Crystal	Space group	Case	experiment	Method	Remark	Result
Lu2SnC	P63/mmc	wavelength: 633, thickness: 10	-	PBEsol	-	plasma energy (minimum over polarisation directions) 1.57 eV; 633 nm reflectivity 58 %; −ε′/ε″ (633 nm) 0.23; perceptual lightness L* 78; CIE a* 0.00; b* (yellowness/blueness) 10
triclinic Mg₄S₅O₁₈	P1̄, triclinic	-	-	r2SCAN+rVV10	-	calculated bandgap energy 3.51 eV
HgTiO3	R-3c	-	-	r2SCAN+rVV10	-	ρ_calc 8.70 g/cm³; decomposition energy ΔEd (compound minus competing phases) 51 meV/atom; cohesive energy 5.00 eV atom⁻¹
monoclinic AlBaH₅	P2₁, monoclinic	-	-	HSE06	-	calculated smallest direct band-gap energy Eg,dir 4.39 eV
zinc blende GaP	F4̄3m, cubic	-	volume = 20.24 Å³/atom (diffraction)	PBE+rVV10L	-	atomic volume 20.6 A^3/atom
LaCu2Al2	I4/mmm	-	-	phonons alone in r2SCAN, at 300 K	-	r2SCAN electron mean free path at 300 K 6.5 nm
triclinic NbSiCl₈	P1̄, triclinic	-	-	r2SCAN+rVV10	-	magnetic moment per atom 0.00 Bohr magnetons per atom
orthorhombic Lu₂O₅C	Cmcm, orthorhombic	-	-	r2SCAN, of the electrons alone, at long wavelengths	-	index of refraction 1.883; optical birefringence 0.117
CsCl-type IrSc	-	-	-	PET-OMAD-S (machine-learned potential)	without LO-TO splitting	ω_max(Γ) 211 1/cm
trigonal Ga₆S₇	P3m1, trigonal	-	-	r2SCAN	-	calculated bandgap energy 0.80 eV
tetragonal CuCsF₄	I4/mcm, tetragonal	-	-	r2SCAN	-	ρ_calc 3.84 g/cm³; decomposition energy ΔEd (compound minus competing phases) 47 meV/atom; cohesive energy 3.46 eV atom⁻¹
monoclinic NiRb₃S₃	C2/m, monoclinic	-	-	r2SCAN	-	ρ_calc 3.18 g/cm³; decomposition energy ΔEd (compound minus competing phases) 32 meV/atom; cohesive energy 3.25 eV atom⁻¹
orthorhombic TaBiSr₂O₆	Pmm2, orthorhombic	-	-	HSE06@PBE	-	calculated direct band gap 3.306 eV
orthorhombic NbFeO₄	Cmmm, orthorhombic	-	-	PBEsol	not the ground state	unit-cell edge length a 6.523 Å; b-axis length 6.703 Å; c-axis length 3.023 Å; ρ_calc 5.345 g/cm³; average nearest-neighbor distance 1.981 Å; smallest interatomic separation 1.971 Å
CaAgAs	P-62m	-	-	PET-OMAD, quasi-harmonic to first order (on a structure that the potential relaxed and DFT didn't)	-	average linear thermal expansion coefficient at 300 K (machine-learning potential) 18.6 ×10⁻⁶ K⁻¹; thermodynamic Grüneisen parameter at 300 K computed with a machine-learned interatomic potential 1.89; linear thermal expansion coefficient along the a axis at 300 K from a machine-learning potential 18.9 ×10⁻⁶ K⁻¹; linear thermal expansivity parallel to b at T = 300 K (machine-learned force field) 18.9 ×10⁻⁶ K⁻¹; αc (300 K, MLIP) 18.1 ×10⁻⁶ K⁻¹
brannerite-type ZnV2O6	C2/m	-	static permittivity = 14.6 (polycrystal, microwave dielectric measurement)	r2SCAN+rVV10	-	total (electronic + ionic) dielectric constant 22.0
trigonal Al₃PAs₂	P3m1, trigonal	under biaxial strain of -2% in the (101̄0) plane	-	PBEsol	-	lowest q = 0 optical phonon frequency ν_opt (minus sign if imaginary) 60.18 1/cm; lattice thermal conductivity (κxx + κyy + κzz)/3 at 300 K 44.92 W/(m·K); 300 K lattice thermal conductivity (LTC) transverse to the c axis 49.60 W/(m·K); c-axis lattice thermal conductivity at 300 K 35.58 W/(m·K); Tr(κL)/3 at 300 K with zero isotopic mass variance 44.92 W/(m·K)
rhombohedral RhLa₂I₂	R3̄m, rhombohedral	-	-	r2SCAN+D3	-	magnetic moment per atom 0.00 Bohr magnetons per atom
orthorhombic MnKO₂	Pna2₁, orthorhombic	-	-	r2SCAN+U	-	largest atomic magnetic moment 3.19 μ_B; μ_0M_s 0.00 T; energy advantage of parallel spin alignment over the best alternative arrangement -8 meV per magnetic atom
monoclinic Ta₂B₂O₁₁C₂	Cm, monoclinic	-	-	PBE	-	total (electronic + ionic) dielectric constant 12.0
LiTlSe	P4/nmm	-	-	r2SCAN	-	Fröhlich αh 3.29; Fröhlich polaron binding energy for holes 48.5 meV; average LO phonon energy 14 meV; clamped-ion dielectric constant ε∞ for polaron modeling 7.65; total (electronic + ionic) dielectric constant used for polaron modeling 46.2
cubic CaLi	Pm3̄m, cubic	-	-	PBEsol with the coupling to phonons	-	Sommerfeld coefficient 5.00 mJ/(mol K²)
hexagonal Re₃Hf₃B₂As	P6̄, hexagonal	-	-	r2SCAN	-	atomic volume 14.3 A^3/atom
RbBr2	I4/mmm	-	-	r2SCAN+rVV10	-	ΔEf -1.34 eV atom⁻¹